First-principles data

| Formula | Space group | Case | Method | Remark | Mean atomic volume [Å3/atom] | measured |
|---|---|---|---|---|---|---|
| PbTiOF4 | Pbcm | - | r2SCAN+rVV10 | - | 13.1 | - |
| rhombohedral Ca3Mg2Al7 | R-3m | - | r²SCAN | - | 21.4 | - |
| tetragonal NbW6Al | P4/mmm | - | r²SCAN | - | 16.0 | - |
| Cs2SnCl6 | I4/mmm | started as P4/mnc | r²SCAN | - | 31.8 | Cs2SnCl6 (Fm-3m): volume = 30.77 Å³/atom (diffraction) |
| tetragonal NbCu2Al | P4/mmm | - | r²SCAN | - | 13.8 | - |
| MgCu2-type GdAl2 | - | - | LAK | - | 20.8 | - |
| orthorhombic ScTiAu2 | Pmm2 | SL with (m, n) = (3, 3) | r²SCAN | doubtful | 18.1 | - |
| Y6PtZn5 | Cmmm | - | r²SCAN | - | 22.3 | - |
| Sc4BSe3 | Cmmm | - | r²SCAN | - | 19.1 | - |
| orthorhombic AlSbTe | Pnma | - | r2SCAN+rVV10 | - | 32.0 | - |
| ZrSnS4 | P-3m1 | - | r2SCAN+rVV10 | - | 22.9 | - |
| orthorhombic perovskite LaCrO3 | - | - | r2SCAN+U | - | 11.8 | volume = 11.71 Å³/atom (diffraction) |